First-principles data

With PBE, we obtain for Rh<sub>20</sub>Fe<sub>3</sub>B<sub>6</sub> (space group Fm-3m, No. 225) a lattice constant a of 11.30 Å.

Calculations on SnTiSe<sub>2</sub>Te<sub>2</sub> (space group Pm, No. 6) with r²SCAN+D3(BJ) yield a lattice constant a of 6.405 Å, a lattice constant b of 3.752 Å, a lattice constant c of 6.878 Å, a density of 5.825 g/cm³, a mean distance to the nearest neighbour of 2.662 Å and a β of the conventional cell of 91.10 °.

Calculations on half-Heusler PdScSb with PBEsol yield a lattice constant a of 6.294 Å, a density of 7.277 g/cm³, a mean distance to the nearest neighbour of 2.725 Å and a mean distance from Pd to its 8 nearest neighbours of 2.725 Å.

Calculations on W with PBEsol yield a lattice constant a of 3.153 Å, a density of 19.48 g/cm³, a mean distance to the nearest neighbour of 2.731 Å and a mean distance from W to its 8 nearest neighbours of 2.731 Å. Experimentally, it has a = 3.165 Å (powder, X-ray diffraction standard value) and a density of 19.35 g/cm³ (cubic, 293 K).

With PBE, we obtain for SnAl<sub>6</sub>ZnN<sub>8</sub> (space group Pm, No. 6) a lattice constant a of 5.167 Å, a lattice constant b of 6.372 Å and a lattice constant c of 5.541 Å.

Calculations on Cu6AlSn (space group Pmm2) with PBEsol yield a lattice constant a of 4.239 Å, a lattice constant b of 5.317 Å, a lattice constant c of 4.589 Å, a density of 8.461 g/cm³, a mean distance to the nearest neighbour of 2.559 Å and a shortest distance from Sn to its first shell of neighbours of 2.659 Å.

With PBE, we obtain for Si substituting for P (next to 1 Ga and 3 In) in In2Ga2AlP5 (space group R3m) (20% Si) a lattice constant a of 3.983 Å, a lattice constant c of 50.67 Å, a mean distance from the doped site to its 4 nearest neighbours of 2.577 Å and a change in volume per atom of 0.797 %.

Calculations on Sn<sub>2</sub>CuAu (space group P-3m1, No. 164) with PBEsol yield a lattice constant a of 4.229 Å, a lattice constant c of 5.233 Å, a density of 10.20 g/cm³ and a mean distance to the nearest neighbour of 2.667 Å. Measurements on it find a = 4.26, c = 5.269 Å (single crystal, X-ray diffraction).